DFT results

At the r²SCAN+rVV10 level, Sr2LaO3 in Immm shows a width of the clear window above the lowest plasmon of 2.89 eV, a width of the hyperbolic range of photon energy of 0.00 eV, a chroma C* of 53, a lightness L* of 42, a redness a* of 44 and a yellowness b* of 30.

According to r²SCAN+rVV10, C$_{15}$H$_{10}$BrNO$_2$ in Cc, No. 9 has an energy above hull of 282 meV/atom, a cohesive energy of 5.29 eV/atom and a density of 1.70 g/cm³.

Experimentally, CuGaSe2 (I-42d) has a band gap of 1.7 eV (experimental value quoted from Samanta). According to TASK, chalcopyrite CuGaSe2 in I-42d has a calculated widest gap near the Fermi level of 1.069 eV and a calculated gap between filled and empty levels of 1.069 eV.

At the DFT (PBEsol) level, Ge$_2$Si$_4$Ta$_2$W in C222, No. 21 shows a resistivity at 300 K of 29.9 μΩ cm.

At the r²SCAN+rVV10 level, the rhombohedral BiAlO$_3$ (11$\bar{2}$0)/antiperovskite Na$_3$OCl (110) interface shows a shortest distance across of 2.06 Å.

At the DFT (r2SCAN) level, MoO$_6$W in P2$_1$/c, No. 14 (remark: has imaginary modes) shows a most imaginary phonon frequency of -353 cm-1 and a highest phonon frequency of 1030 cm-1.

At the DFT (r2SCAN) level, Ge$_2$Pt$_3$ in Pnma, No. 62 shows a reflectance (450 nm) of 51 %, a reflectance (550 nm) of 53 %, a reflectance (633 nm) of 55 % and a reflectance (650 nm) of 56 %.

According to TPSS, Ga5Al3Bi8 in Amm2 (on the lattice of Ga5Al3Sb8) has a density of states within about 0.4 eV of the Fermi level of 0.059 states/eV per atom.